First-principles data

Formula, Symmetry, System, Theory, Remark, ω_max(Γ) [cm⁻¹], experiment
Ag₃Cu, No. 221, -, PBEsol, without LO-TO splitting, 193, -
SiC, No. 44, at 4 GPa, PBEsol, without LO-TO splitting, 945, "SiC (3-layer polytype, F-43m) at ambient pressure: highest zone-centre phonon 795 cm⁻¹ (Raman)"
Au₃Ag₂, No. 12, -, PBEsol, without LO-TO splitting, 159, -
Ti₃Cu, No. 71, -, PET-OMat-S (machine-learned potential), without LO-TO splitting, 274, -
Mg₂PdO₄, No. 65, -, r2SCAN, without LO-TO splitting, 608, -
OF₂, No. 141, at 1 GPa, PET-OMat-S+D3(BJ) (machine-learned potential), without LO-TO splitting, 950, -
Pt₃S₂, No. 155, -, HISS, without LO-TO splitting, 313, -
Pb₃Zn₃Se₄Te₂, No. 156, -, PET-OMAD-S (machine-learned potential), without LO-TO splitting, 204, -
TlTeH, No. 2, -, rVV10, without LO-TO splitting, 4194, -
tetradymite-type Bi₂Te₂Se, -, +1.5% uniaxial strain along [1-100], r2SCAN+D3(BJ), without LO-TO splitting, 153, "unstrained Bi2Te2Se (R-3m): highest zone-centre phonon 157.7 cm⁻¹ (8 K, Raman scattering)"
CaRu₂GeAs, No. 107, "+1% biaxial strain in the (100) plane, other dimensions held", PET-OMat-S (machine-learned potential), without LO-TO splitting, 271, -
Rb₂Mn₃S₄, No. 72, -, r2SCAN+rVV10, without LO-TO splitting, 331, -